Calculated properties

| formula | symmetry | theory | result | experimental value |
|---|---|---|---|---|
| Mn2GeO4 | Pbam, orthorhombic | r2SCAN+U | dE_g/dP 13.2 meV/GPa; computed volume deformation potential of the band gap a_V -2.41 eV; computed a_V (lowest direct gap) -2.37 eV; relative change in magnetic moment per unit volumetric strain, (dM/M)/(dV/V) 0.10; bulk modulus 182 GPa | Mn2GeO4 (olivine, Pnma): bulk modulus = 123 GPa (powder, 300 K, high-pressure synchrotron x-ray diffraction) |
| PbSe3 | P2_1/m, monoclinic | HSE06 + SOC | S (undoped, third-best conducting axis, 300 K) -128 uV/K; S (undoped, third-best conducting axis, 600 K) -109 uV/K; S (undoped, third-best conducting axis, 900 K) -108 uV/K | - |